Computed values

Compound & Space group & System & Theory & Result & lab value \\
\hline
PbF2 & P21/m, no. 11 & - & HSE06 & cell volume per atom 18 Å³/atom & PbF2 (Fm-3m): volume 17.46 Å³/atom (diffraction) \\
La2MnPtO6 & P21/c, no. 14 & - & r2SCAN+U & mass density 8.00 g/cm3; energy above the convex hull of competing phases 35 meV atom⁻¹ & - \\
Ga2CS & R3m, no. 160 & - & PBEsol & calculated electronic band gap 0.8 eV & - \\
MoGeSi & I4mm & (110) surface, 9.2 Å film & PBE & density of states N(E) averaged over approximately E_F ± 0.2 eV 0.536 states/eV per atom & - \\
Tl3InCl6 & P21/c, no. 14 & - & HSE06 & calculated electronic band gap 3.9 eV & - \\
VMoCl6 & Fdd2 & - & r2SCAN+U+rVV10 & mass density 3.13 g/cm3 & - \\
FeSe & Cmme & +2.4% biaxial strain in the (001) plane, other dimensions held & LAK & largest local spin magnetic moment μ_spin 2.951 μB & - \\
KAcPoTe & P-6m2, no. 187 & - & PBEsol, at 300 K with vibrations & finite-temperature volume V at room temperature (DFT-PBEsol, vibrations included) 42.93 Å³/atom & - \\